Values from experiment

formula & method & cell volume V [Å³] \\
\hline
Nb2InC (P63/mmc, Z = 2, powder) & experiment & 125 \\
Dy2CdS4 (Fd-3m, 56 atoms per cell, experimental value from ICSD) & experiment & 1430 \\
Ni21SnB20 (Pm-3m, Z = 1, 100 K, diffraction) & experiment & 370 \\
SrB2O4 (Pbcn, Z = 4, 293 K, diffraction) & experiment & 343 \\
LaNiSi (I41md, Z = 4, powder XRD) & experiment & 246 \\
FeSi2 (tetragonal, P4/mmm, 3 atoms per cell) & experiment & 37 \\
LaSn3 (Pm-3m, 4 atoms per cell, quoted from Gambino et al.) & experiment & 109 \\
PbWO4 (tetragonal, I41/a, 24 atoms per cell) & experiment & 358 \\